With r2SCAN, we obtain for Co3GaAl2 [I4/mmm] (ordered I4/mmm structure with 56% unlike-atom pairs) a volume per atom of 11.3 Å³ per atom.

With MACE-MPA-0 (machine-learned potential), we obtain for IrPtCu [P4/nmm] a volume per atom of 14.1 Å³ per atom.

Calculations on Sc2Ru5AlSi2 [P4/mbm] with r2SCAN yield a volume per atom of 14.8 Å³ per atom.

Calculations on Li2SnS3 [Cc] with r2SCAN yield a volume per atom of 22.2 Å³ per atom. When Li2SnS3 (C2/c) is measured, the volume is 18.06 Å³/atom (296 K, diffraction).